First-principles data

crystal & space group & case & functional & remark & result & experiment \\
\hline
Cmcm Hf3AlN(001) on R-3m CuAlO2(11-20) & - & - & r2SCAN+rVV10 with HSE06 band edges & this method failed a lab check: a barrier's change between two metals on one substrate & barrier height Φ$_{Bn}$ 0.73 eV; barrier height Φ$_{Bp}$ 2.77 eV & - \\
half-Heusler PdSnZr & - & - & DFT (r2SCAN) & - & electron band mass 0.58 mₑ & - \\
GeO$_{8}$SiZn$_{4}$ & F-43m & - & HLE16 & - & computed E$_{g}$ (direct) 3.301 eV & - \\
O$_{7}$SbSc$_{3}$ & Cmcm & - & DFT (r2SCAN) & has imaginary modes; without LO-TO splitting & top zone-centre optical mode 873 cm⁻¹ & - \\
Ru$_{2}$VZn & Fm-3m & - & RPA@r2SCAN & - & formation energy from the elements -0.2 eV/atom & - \\
ScNiPdSi3 & I4/mmm & - & DFT (r2SCAN) & - & mean imaginary dielectric constant ε₂ due to interband transitions at wavelengths of 800 to 2500 nm 29 & - \\
NiSb$_{4}$Y$_{2}$ & P-4m2 & - & r2SCAN+rVV10 & - & V$_{zz}$(Y) -0.89 ×10²¹ V/m²; asymmetry parameter of the electric field gradient at Y 0.37; V$_{zz}$(Ni) 0.90 ×10²¹ V/m²; asymmetry parameter of the electric field gradient at Ni 0.00; absolute value of eQV_zz/h at the nickel nucleus 3.54 MHz; highest nuclear quadrupole resonance frequency of nickel 1.77 MHz & - \\
STGS & P321 & - & DFT (r2SCAN) & - & absolute value of eQV_zz/h at the gallium nucleus 25.3 MHz; highest nuclear quadrupole resonance frequency of gallium 12.6 MHz; V$_{zz}$(Ta) -11.2 ×10²¹ V/m²; asymmetry parameter of the electric field gradient at Ta 0.00; absolute value of eQV_zz/h at the tantalum nucleus 858 MHz; highest nuclear quadrupole resonance frequency of tantalum 184 MHz & - \\
Mo$_{5}$Nb$_{2}$V$_{5}$ & C2/m & - & DFT (r2SCAN) & - & mean Bader atomic volume of niobium 15.5 Å3; mean Bader atomic volume of vanadium 11.7 Å3; mean Bader atomic volume of molybdenum 18.1 Å3 & - \\
V3Cu2 & I4/mmm & (001) surface, 20.6 Å film & hybrid DFT (HSE06) & - & vacuum work function 4.5 eV & - \\
GaNb$_{3}$Si$_{5}$ & Cmcm & - & DFT (r2SCAN) & - & net magnetization 0.0 μ_B/atom & - \\
CaFeGe$_{2}$Ru & I-4m2 & - & HISS & - & lowest optical phonon frequency at Γ (imaginary shown as negative) 133.1 cm⁻¹ & - \\
As$_{4}$GeHg$_{2}$Si & I-4 & arsenic vacancy defect, under the most favorable growth conditions for the defect & r2SCAN+rVV10 with HSE06 band edges & further charges may be stable & defect formation enthalpy with the Fermi energy at midgap 1.48 eV & - \\
La$_{3}$PS$_{2}$ & P-3m1 & - & r2SCAN+rVV10 & - & spectral position of the reflectivity minimum 640 nm; reflectivity at the bottom of the spectral dip 7 % & - \\
AgAl$_{4}$La & C2/m & - & DFT (r2SCAN) & - & width of the hyperbolic region 0.00 eV; mean imaginary dielectric constant ε₂ due to interband transitions at wavelengths of 800 to 2500 nm 55 & - \\
Ti3N & P6322 & (11-22) surface & DFT (r2SCAN) & - & surface formation energy 2.5 J/m2 & - \\
TlScP2S7 & C2 & - & r2SCAN+rVV10 & - & hull distance 0.0 meV atom⁻¹; cohesive energy per atom 3.99 eV/atom; theoretical density 3.37 g/cm3; DFT+SOC formation energy -0.777 eV/atom & - \\
R-3m RbTbS$_{2}$(0001) grown on P6$_{3}$/mmc MoS$_{2}$(0001) & - & - & r2SCAN+rVV10 with HSE06 band edges & 4f levels left out & valence band offset E$_{v}$(RbTbS$_{2}$) − E$_{v}$(MoS$_{2}$) 0.87 eV; conduction band offset E$_{c}$(RbTbS$_{2}$) − E$_{c}$(MoS$_{2}$) 2.55 eV & - \\
HfSe$_{2}$Te & P2$_{1}$/m & - & hybrid DFT (HSE06) & - & computed energy gap 0.0 eV & - \\
Pt2Si & I4/mmm & - & DFT (r2SCAN) & - & mean Bader atomic volume of platinum 19.3 Å3; mean Bader atomic volume of silicon 7.7 Å3 & - \\
MnN$_{2}$Sc$_{6}$Zn & R32 & - & DFT (LDA) & doubtful: it includes the strain energy of another functional's geometry & formation energy from the elements -0.9 eV/atom & - \\
bismuth(III) oxide & P3$_{1}$21 & - & DD-RSH-CAM with spin-orbit coupling & - & computed E$_{g}$^dir − E$_{g}$ (DD-RSH-CAM) 0.14 eV & - \\
InLa$_{2}$O$_{6}$Rh & P2$_{1}$/c & - & DFT (r2SCAN) & - & V$_{zz}$(La) -12.1 ×10²¹ V/m²; asymmetry parameter of the electric field gradient at La 0.08; absolute value of eQV_zz/h at the lanthanum nucleus 60.3 MHz; highest nuclear quadrupole resonance frequency of lanthanum 12.9 MHz; V$_{zz}$(In) -1.56 ×10²¹ V/m²; asymmetry parameter of the electric field gradient at In 0.38 & - \\
cubic silver orthophosphate & - & holes & r2SCAN + SOC & The undoped crystal's own electrons and holes change the coefficient by 10 μV/K or more up to 10¹⁸ per cm³ at 600 K and up to 10²⁰ at 900 K, and the second set's often at heavier doping and lower temperature too. Those values, of which some even have their sign reversed, hang on the gap, and on giving electrons and holes the same relaxation time. r2SCAN usually makes a gap too narrow. HSE06 gives these bands a gap of 1.76 eV & thermoelectric power at 900 K and a carrier density of 1e+18 cm⁻³ -212 μV K⁻¹; thermoelectric power at 900 K and a carrier density of 1e+19 cm⁻³ 69 μV K⁻¹; thermoelectric power at 900 K and a carrier density of 1e+20 cm⁻³ 386 μV K⁻¹; thermoelectric power at 900 K and a carrier density of 1e+21 cm⁻³ 206 μV K⁻¹ & - \\
Ca$_{3}$SrZn$_{4}$ & P4/mmm & - & DFT (r2SCAN) & - & incompressibility 34 GPa & - \\
gadolinium calcium oxyborate & Cm & - & r2SCAN+D3 & - & length of lattice vector a 8.051 Å; unit-cell parameter b 15.937 Å; c-axis length 3.538 Å; interaxial angle β 101.27 ° & a = 8.105, b = 16.032, c = 3.56 Å (295 K, powder XRD, on the paper's own axes) \\
At$_{4}$BeZn & C2 & - & optPBE-vdW & - & highest phonon frequency at q = 0 for the cell used in the calculation 384.3 cm⁻¹; alloy formation enthalpy from the Ibam parent compounds BeAt$_{2}$ and ZnAt$_{2}$ 7.585 meV atom⁻¹ & - \\
C$_{10}$H$_{18}$F$_{6}$N$_{4}$Si & P2$_{1}$/c & - & r2SCAN + SOC & - & spin splitting of the valence band 0.00 meV; VB spin-splitting coefficient α 0.00 eV Å; SOC-induced conduction-band spin splitting 0.00 meV; spin-splitting coefficient α for conduction electrons 0.00 eV Å & - \\
Al$_{4}$O$_{7}$Zn & C2/c & temp. 300 K & DFT (r2SCAN) & - & κ$_{L}$ along a 3.6 W/mK; lattice contribution to the b-axis thermal conductivity 3.2 W/mK; c-axis phonon thermal conductivity k$_{ph}$ 5.8 W/mK & - \\
film of P4$_{2}$/nmc Nb$_{4}$O$_{5}$(201) on Pnma SrY$_{2}$O$_{4}$(100) & - & - & r2SCAN+rVV10 & - & shortest nearest-neighbor distance across the interface 1.99 Å & - \\
cobalt sesquiselenide & R-3 & - & PET-OMat-S (machine-learned potential) & - & elastic stiffness constant C$_{44}$ 41.28 GPa; Poisson's ratio (Hill) 0.256; polycrystalline longitudinal sound velocity 4.207 km s⁻¹; v$_{t}$ (polycrystal) 2.409 km s⁻¹; Debye temperature from elastic constants 310.2 K & - \\
Cu$_{2}$S$_{3}$SeSnZn & P1 & - & GW (G₀W₀@r2SCAN) & - & quasiparticle weight at the valence band maximum 0.68; quasi-particle pole strength at the conduction band bottom 0.74 & - \\